silica (SiO$_{2}$) (No. 9) / r²SCAN / average volume per atom 15 Å3/atom [expt.: volume 14.74 Å³/atom (diffraction)]
Ag11AlTcO4(PO4)3 (P1) / r²SCAN / average volume per atom 14 Å3/atom